MnC4H4O4·4H2O (P-1) by r2SCAN+U+rVV10 => B/G 3.37, longitudinal elastic wave velocity (v_l) 5.04 km s⁻¹, transverse sound velocity 2.32 km s⁻¹, mean sound velocity v_m 2.62 km s⁻¹, Debye temperature 387 K, κ_min 1.3 W/m-K
Cr2Se2IBr (Pmm2) by r2SCAN+rVV10 => in-plane hole mass 0.19 m_0, DOS effective mass m*_DOS (holes) 0.78 m_0, 300 K effective density of valence-band states N_V 1.7e+19 cm^-3, VB1–VB2 splitting in the spin channel of the VBM 0.05 eV, ΔE to VB top of opposite spin 0.07 eV
FN5Sc6 (C2/m) by r2SCAN meta-GGA => surface energy of the most stable facet and termination 1.50 J/m^2, work function ϕ of the energetically favoured termination of the easiest-to-form crystal face 2.28 eV
BaCaPb (P4/nmm), (100) surface, 10.5 Å film by HSE06 hybrid DFT => surface ionization energy 2.67 eV
ZnSeO3 (Pnma), S on O's site, site 8d at 0.19 0.08 0.37, in the growth that favours it most by r2SCAN with HSE06 band edges (remark: further charges may be stable) => energy of defect formation with the Fermi level at the gap centre 4.09 eV
AgInTe2 (110) contacted by Lu (0001) by r2SCAN+rVV10 with HSE06 band edges (remark: this method failed a lab check: a barrier's change between two metals on one substrate) => electron Schottky barrier -0.08 eV, hole Schottky barrier 0.88 eV
Mg2O7V2 (C2/m) by DFT-LDA => volume per atom 11.8 Å^3/atom; vs lab value: Mg2O7V2 (P-1): volume 12.13 Å³/atom (diffraction)
Co5Zn7Zr (Imm2) by r2SCAN meta-GGA => DOS at E_F 0.47 per eV per atom
P42/mnm ZnF2(101) on R-3m RbErS2(10-14), fit 2 by r2SCAN+rVV10 with HSE06 band edges (remark: 4f levels left out) => VBO (ZnF2 − RbErS2) -3.63 eV, CBO (ZnF2 − RbErS2) -0.635 eV
F3FrK2 (P-3m1) by SG4 => bulk modulus B 26 GPa
PtSBr2 (P21/m), +2% biaxial strain in the (100) plane, other dimensions held by HISS => theoretical E_gap 2.54 eV
CaCe2Cs2S6 (C2/m) by r2SCAN+rVV10 => mean Cs Bader volume 38.0 Å³, mean Ca Bader volume 13.7 Å³, mean Ce Bader volume 18.5 Å³, mean S Bader volume 34.5 Å³
Cs2ZrO3 (Cmcm), at 300 K by r2SCAN meta-GGA => percentage ratio of third-order to harmonic forces under classical thermal sampling 18, four-phonon share of heat-carrying phonon scattering in per cent 24, percent of lattice heat conduction due to interband phonon tunneling 13
O2Po (Fm-3m), (001)-plane biaxial strain: +1% by HSE06 hybrid DFT => min. optical phonon freq. at Γ (imag. as negative) -77.25 cm⁻¹
BaSr2O3 (P-3m1) by r2SCAN meta-GGA => α_V/3 at 300 K 13.4 ppm/K, average linear CTE (300–1000 K) 14.2 ppm/K, mean linear CTE at 300 K (full QHA) 14.4 ppm/K, Grüneisen parameter γ at 300 K 1.66, (∂P/∂T)_V at 300 K 3.4 MPa/K, zero-point lattice expansion ΔV/V 0.60 % of volume
Be12Nb (I4/mmm) by r2SCAN meta-GGA => average net Bader charge per Nb atom 0.64 e, average net Bader charge per Be atom 0.94 e
Ag2AuSe4TiTl (P-42m) by HSE06 hybrid DFT => heat of formation -0.59 eV per atom
γ-Cl2Zn by r2SCAN+D3(BJ) => unit-cell parameter a 3.667 Å, unit-cell edge length c 10.61 Å, theoretical density 3.172 g/cm^3, avg. NN distance r_NN 2.274 Å, average distance from Cl to its 2 nearest neighbors 2.274 Å; vs lab value: a = 3.7, c = 10.67 Å (X-ray diffraction), density 3.09 g/cm³ (β, calculated from lattice parameters)
NH4In(HPO3)2 (P63mc), holes by r2SCAN + spin-orbit coupling => thermoelectric power at 300 K and a carrier density of 1e+18 cm⁻³ 643 μV K⁻¹, thermoelectric power at 300 K and a carrier density of 1e+19 cm⁻³ 445 μV K⁻¹, thermoelectric power at 300 K and a carrier density of 1e+20 cm⁻³ 247 μV K⁻¹, thermoelectric power at 300 K and a carrier density of 1e+21 cm⁻³ 65 μV K⁻¹
Ca2InN (Cmcm) by r2SCAN meta-GGA => F_vib including zero-point energy at 50 K 39 meV/atom, F_vib including zero-point energy at 100 K 35 meV/atom, F_vib including zero-point energy at 200 K 17 meV/atom, F_vib including zero-point energy at 298 K -11 meV/atom, F_vib including zero-point energy at 600 K -137 meV/atom, F_vib including zero-point energy at 1000 K -362 meV/atom
4H-CSi, B on the Si site neighboring an interstitial O atom by HSE06 hybrid DFT (remark: B_Si–O_i(+1) can rearrange into a lower defect; B_Si–O_i can rearrange into a lower defect) => binding energy of the complex (Fermi energy at the valence band edge, positive means attraction) 2.27 eV
IrNiPt2Si4 (Pm) by LAK (remark: doubtful: it includes the strain energy of another functional's geometry) => heat of formation -0.59 eV per atom
AsSeI (P21/c) by r2SCAN+rVV10 => c_V(298 K) 0.257 J/g·K
AsGa (P42/mnm), CB electrons by HSE06 + spin-orbit coupling => thermoelectric power at 300 K and a carrier density of 1e+18 cm⁻³ -368 μV K⁻¹, thermoelectric power at 300 K and a carrier density of 1e+19 cm⁻³ -182 μV K⁻¹, thermoelectric power at 300 K and a carrier density of 1e+20 cm⁻³ -58 μV K⁻¹
CaOsF6 (R-3) by r2SCAN meta-GGA => EFG V_zz (Ca) -1.26 ×10²¹ V/m², Ca-site field-gradient asymmetry parameter 0.18, size of the Ca NMR quadrupolar coupling C_Q 1.24 MHz, highest ν_NQR(Ca) 0.265 MHz, EFG V_zz (F) 14.2 ×10²¹ V/m², F-site field-gradient asymmetry parameter 0.28
Al4Au3La (P4/mmm) by r2SCAN meta-GGA => mean La Bader volume 22.2 Å³, mean Au Bader volume 34.3 Å³, mean Al Bader volume 8.5 Å³
BeMg3S2Te2 (R3m) by r2SCAN meta-GGA => C13 30.80 GPa, C33 97.65 GPa, C44 14.84 GPa, VRH Poisson's ratio 0.324, polycrystalline longitudinal elastic wave velocity v_l 4.871 km s⁻¹, polycrystalline transverse sound velocity 2.485 km s⁻¹
CuNiZn2 (P4/mmm) by r2SCAN meta-GGA => phonon energy at which the cumulative resistivity at 77 K reaches 50% of its total 14 meV
BaPd2Sn (R-3m), fixed BaRh2Sn cell by MACE-MPA-0 (machine-learned potential) => min. optical phonon freq. at Γ (imag. as negative) 48.57 cm⁻¹
Ni5O24P6Sb (R3) by HSE06 hybrid DFT => theoretical minimum direct energy gap 0.88 eV, theoretical energy gap including spin-orbit interaction 0.87 eV
La2PdCuAs2O2 (P-4m2) by r2SCAN meta-GGA => La 5d contribution to N(E_F) in states per eV per La atom 0.13, La 4f contribution to N(E_F) in states per eV per La atom 0.055, Pd 4d contribution to N(E_F) in states per eV per Pd atom 0.48, Cu 3d contribution to N(E_F) in states per eV per Cu atom 0.27, As 4s contribution to N(E_F) in states per eV per As atom 0.016, As 4p contribution to N(E_F) in states per eV per As atom 0.74
AgBaPuS3 (Cmcm) by r2SCAN+rVV10 => EFG V_zz (Ag) -3.15 ×10²¹ V/m², Ag-site field-gradient asymmetry parameter 0.84, EFG V_zz (Ba) -0.62 ×10²¹ V/m², Ba-site field-gradient asymmetry parameter 0.92, size of the Ba NMR quadrupolar coupling C_Q 3.52 MHz, highest ν_NQR(Ba) 1.99 MHz